Simulation summary

- rock-salt AgF (space group Fm-3m): r²SCAN V/N 14.9 Å3/atom [lab value: volume 14.89 Å³/atom (diffraction)]
- Na3BaBiO5 (space group C2/m): r²SCAN+rVV10 incompressibility 65 GPa
- Th3P4-type hafnium(IV) nitride: r²SCAN formation enthalpy -1.79 eV per atom
- GeSb2Te4 (space group R-3m), +1% uniaxial strain along [1-100]: GGA-PBEsol V/N 28.9 Å3/atom
- rock-salt SrTe (space group Fm-3m): GGA-PBE electron effective mass 0.36 m₀
- ThSi2As4 (space group No. 66): r²SCAN ρ_calc 5.87 g cm⁻³, cohesive energy 4.34 eV per atom, electronic density of states at the Fermi level N(EF) 0.018 per eV per atom
- matlockite (lead chlorofluoride) (space group No. 129): GGA-PBEsol formation enthalpy -1.81 eV per atom [lab value: formation enthalpy -534.7 kJ/mol (298 K)]
- barium titanate (space group No. 20): r²SCAN V/N 13.7 Å3/atom [lab value: BaTiO3 (R3m): volume 12.83 Å³/atom (diffraction)]
- GeSi2N4 (space group Pm): LDA (remark: doubtful: it includes the strain energy of another functional's geometry) formation enthalpy -1.02 eV per atom
- RaGe2Br6 (space group No. 65): r²SCAN+rVV10 with independent particles and r²SCAN+rVV10's gap, where absorption reaches 1 per μm photon energy at which the absorption coefficient reaches 1 μm⁻¹ 0.72 eV
- ScNb4GaSi3 (space group No. 7): PBEsol, at 300 K with vibrations V(300 K) from PBEsol including phonons 16.35 Å3/atom
- Cu2NiMnO6 (space group No. 146): r²SCAN+U ferromagnetic stabilization energy relative to the lowest competing magnetic order -25 meV per magnetic atom
- ZnBe3Se4 (space group No. 121): r²SCAN+rVV10 magnetic moment per atom 0.00 μ_B/atom
- Al3PSb2 (space group I-4m2), +1.12% shear strain between [001] and [100]: GGA-PBEsol hole effective mass (harmonic mean over directions) 0.209 m₀, elastic strain energy 0.415 meV per atom, shearing stress (τ) 0.456 GPa
- ZrRh6SiB3 (space group No. 187): r²SCAN ρ_calc 9.46 g cm⁻³, decomposition energy ΔEd (compound minus competing phases) 188 meV per atom, cohesive energy 6.12 eV per atom, electronic density of states at the Fermi level N(EF) 0.59 per eV per atom
- Li2SiAs2 (space group No. 122): r²SCAN+rVV10 formation enthalpy -0.50 eV per atom